β-vanadium pentoxide [P2$_{1}$/m, #11] (+1.2% isotropic strain within the (001) plane) was studied in r2SCAN+D3(BJ), where its a-axis length equals 6.342 angstrom, its b-axis lattice constant equals 3.577 angstrom, its lattice constant c equals 6.994 angstrom, its volumetric mass density equals 3.807 g cm⁻³, its average distance from each atom to its closest neighbor equals 1.694 angstrom and its d$_{min}$(O–first shell) equals 1.560 angstrom. Experimentally, V2O5 (beta, monoclinic high-pressure polymorph, P21/m) has a = 7.114 Å (powder, crystal structure data from earlier work, on the paper's own axes). Experimentally, unstrained V2O5 (Pmmn) has a density of 3.36 g/cm³ (293 K).
rock-salt ytterbium monoselenide [Fm-3m, #225] was studied in RPBE, where its a-axis length equals 5.957 angstrom. In the lab, it shows a = 5.932 Å (diffraction).
Y$_{5}$Si$_{3}$ [P6$_{3}$/mcm, #193] was studied in r2SCANh, where its a-axis length equals 8.454 angstrom and its lattice constant c equals 6.394 angstrom. In the lab, Y5Si3 (P63/mcm) shows a = 8.429, c = 6.352 Å (Mn5Si3 type).
Within r2SCAN meta-GGA, CaPt$_{2}$Au$_{4}$ [I4/mmm, #139] (+2.4% axial strain in the [110] direction) is found to have an a-axis length of 6.960 angstrom, a lattice constant c of 5.415 angstrom, a volumetric mass density of 15.43 g cm⁻³, an average distance from each atom to its closest neighbor of 2.793 angstrom, a d$_{min}$(Pt–first shell) of 2.708 angstrom and a longest center-to-vertex distance in the Pt coordination polyhedron of 2.881 angstrom.
Within vdW-DF3-opt2, iridium trisilicide (IrSi$_{3}$) [P6$_{3}$mc, #186] is found to have an a-axis length of 4.773 angstrom and a lattice constant c of 6.359 angstrom. When it is measured, a = 4.351, c = 6.622 Å (diffraction).
RbAgPtF$_{6}$ [P312, #149] was studied in r2SCAN meta-GGA, where its a-axis length equals 6.013 angstrom and its lattice constant c equals 5.544 angstrom.
Within r2SCAN meta-GGA, substitutional Se on the Br site (23-fold site) in Sr$_{7}$H$_{12}$Br$_{2}$ [P-6, #174] (on 1 of 4 sublattice sites) is found to have an a-axis length of 10.01 angstrom, a lattice constant c of 4.025 angstrom, an average bond length at the dopant site (23 nearest neighbors) of 3.484 angstrom and a per-atom volume change ΔV/V$_{0}$ of -0.269 %.
Within r2SCAN meta-GGA, substitutional In on the Hg site (site 1 of 2) in Hg$_{2}$Zn$_{3}$Te$_{5}$ [Cm, #8] (on 1 of 6 sublattice sites) is found to have an a-axis length of 14.82 angstrom, a b-axis lattice constant of 4.435 angstrom, a lattice constant c of 11.00 angstrom, an average bond length at the dopant site (4 nearest neighbors) of 2.853 angstrom and a per-atom volume change ΔV/V$_{0}$ of 1.228 %.
Within DFT (PBEsol), Ce$_{2}$Ir$_{3}$PdSi$_{4}$ [P-4m2, #115] (under 7.5 GPa pressure) is found to have an a-axis length of 4.068 angstrom, a lattice constant c of 9.783 angstrom, a volumetric mass density of 11.04 g cm⁻³, an average distance from each atom to its closest neighbor of 2.514 angstrom, a d$_{min}$(Si–first shell) of 2.337 angstrom and a longest center-to-vertex distance in the Si coordination polyhedron of 2.421 angstrom.
Within HSE06+D3, Ga$_{3}$Se$_{2}$S [P3m1, #156] (under 4 GPa pressure) is found to have an a-axis length of 3.631 angstrom, a lattice constant c of 22.59 angstrom, a volumetric mass density of 5.141 g cm⁻³, an average distance from each atom to its closest neighbor of 2.382 angstrom, a d$_{min}$(S–first shell) of 2.330 angstrom and a longest center-to-vertex distance in the S coordination polyhedron of 2.330 angstrom.
Within HSE06 hybrid DFT, imiterite Ag$_{2}$HgS$_{2}$ is found to have an a-axis length of 4.123 angstrom, a b-axis lattice constant of 7.984 angstrom, a lattice constant c of 6.774 angstrom, a volumetric mass density of 7.578 g cm⁻³, an average distance from each atom to its closest neighbor of 2.438 angstrom and an angle between the a and c axes of the conventional cell of 109.2 deg. Experimentally, Ag2HgS2 (P21/c) has a = 4.039, b = 8.005, c = 6.581 Å (diffraction, on the paper's own axes) and a density of 7.846 g/cm³ (imiterite, calculated from cell, X-ray).
WSnS4 [Pmmn] was studied in r2SCAN+D3(BJ), where its a-axis length equals 3.362 angstrom, its b-axis lattice constant equals 11.93 angstrom, its lattice constant c equals 6.236 angstrom, its volumetric mass density equals 5.718 g cm⁻³ and its average distance from each atom to its closest neighbor equals 2.443 angstrom.
Within DFT (PBEsol), iron (Fe) [Fm-3m, #225] is found to have an a-axis length of 3.402 angstrom, a volumetric mass density of 9.418 g cm⁻³, an average distance from each atom to its closest neighbor of 2.406 angstrom and an average distance between Fe and its 12 nearest neighbours of 2.406 angstrom. As measured, Fe (Fm-3m) has a = 3.577 Å (nanostructure). As measured, Fe (α, bcc, Im-3m) has a density of 7.85 g/cm³ (293 K).
Within r2SCAN0, Os2Si3 [Pbcn] is found to have an a-axis length of 11.101 angstrom, a b-axis lattice constant of 8.898 angstrom and a lattice constant c of 5.552 angstrom. In experiments on it, a = 11.094, b = 8.927, c = 5.551 Å (diffraction, on the paper's own axes).
Within vdW-DF-cx, B1 yttrium nitride is found to have an a-axis length of 4.868 angstrom. When YN (Fm-3m) is measured, a = 4.877 Å (diffraction).
Within DFT (PBEsol), InAlP$_{2}$ [C2/m, #12] is found to have an a-axis length of 6.477 angstrom, a b-axis lattice constant of 3.721 angstrom, a lattice constant c of 6.387 angstrom, a volumetric mass density of 4.668 g cm⁻³, an average distance from each atom to its closest neighbor of 2.577 angstrom and an average distance between Al and its 6 nearest neighbours of 2.532 angstrom.
Within DFT (PBEsol), Au$_{8}$AgSn$_{2}$ [C2/m, #12] (-1% axial strain in the [100] direction) is found to have an a-axis length of 15.12 angstrom, a b-axis lattice constant of 4.166 angstrom, a lattice constant c of 6.581 angstrom, a volumetric mass density of 15.91 g cm⁻³, an average distance from each atom to its closest neighbor of 2.873 angstrom and a d$_{min}$(Ag–first shell) of 2.880 angstrom.
Within rev-vdW-DF2, Eu3S4 [I-43d] is found to have an a-axis length of 8.503 angstrom. In experiments on it, a = 8.534 Å (Th3P4 type).
euclase (BeAlSiO$_{4}$(OH)) was studied in HSE06 hybrid DFT, where its a-axis length equals 4.631 angstrom, its b-axis lattice constant equals 14.339 angstrom, its lattice constant c equals 4.777 angstrom and its lattice angle β equals 100.28 deg. When it is measured, c = 4.633 Å (euclase, monoclinic, single crystal, 300 K, P21/a setting, single-crystal XRD, on the paper's own axes).
Li$_{2}$Pd$_{3}$B [P4$_{3}$32, #212] was studied in HSE06+D3, where its a-axis length equals 6.651 angstrom. When it is measured, a = 6.753 Å (filled β-Mn type).
Within DFT (PBEsol), HZO (HfZrO$_{4}$) [Pm, #6] is found to have an a-axis length of 3.778 angstrom, a b-axis lattice constant of 3.431 angstrom, a lattice constant c of 5.157 angstrom, a volumetric mass density of 8.290 g cm⁻³, an average distance from each atom to its closest neighbor of 2.073 angstrom and an angle between the a and c axes of the conventional cell of 90.20 deg.
Hg$_{3}$Zn$_{5}$S$_{6}$Se$_{2}$ [P3m1, #156] (-1.6% isotropic strain within the (0001) plane) was studied in r2SCAN meta-GGA, where its a-axis length equals 3.896 angstrom, its lattice constant c equals 26.92 angstrom, its volumetric mass density equals 6.001 g cm⁻³, its average distance from each atom to its closest neighbor equals 2.391 angstrom, its d$_{min}$(Se–first shell) equals 2.427 angstrom and its longest center-to-vertex distance in the Se coordination polyhedron equals 2.620 angstrom.
Within r2SCAN meta-GGA, Mg5Pd4In4 [P-1] is found to have an a-axis length of 3.456 angstrom, a b-axis lattice constant of 8.793 angstrom and a lattice constant c of 8.793 angstrom.
Within r2SCAN meta-GGA, Cu substituting for Zn in Cd3ZnS3Te [Cm] (1 in 4) is found to have an a-axis length of 15.71 angstrom, a b-axis lattice constant of 4.055 angstrom, a lattice constant c of 7.294 angstrom, an average bond length at the dopant site (4 nearest neighbors) of 2.414 angstrom and a per-atom volume change ΔV/V$_{0}$ of -1.259 %.